Experimental results

When SmF3 (hexagonal, P-3c1, 24 atoms per cell) is measured, the unit cell volume is 298.4 Å³.

When NbCrN (P4/nmm, 6 atoms per cell, powder X-ray diffraction) is measured, the unit cell volume is 67.53 Å³.

When CsNiF3 (2L perovskite, BaNiO3 type, P63/mmc, 10 atoms per cell) is measured, the unit cell volume is 176 Å³.

Researchers measured SbO2 (Fd-3m, 96 atoms per cell, diffraction) and found that its unit cell volume is 1074 Å³.

Researchers measured LaPt2Si2 (CaBe2Ge2-type tetragonal, P4/nmm, Z = 2, powder X-ray diffraction) and found that its unit cell volume is 180.2 Å³.

Researchers measured C16H12O2S9 (P-1, Z = 2, 150 K, diffraction) and found that its unit cell volume is 997.1 Å³.

When NdCr2Si2C (CeMg2Si2 type, P4/mmm, Z = 1, polycrystal, X-ray powder diffraction) is measured, the unit cell volume is 86.1 Å³.

When LaFeO3 (orthorhombic perovskite, Pnma, 20 atoms per cell, 300 K, Pbnm setting, powder XRD) is measured, the unit cell volume is 242.5 Å³.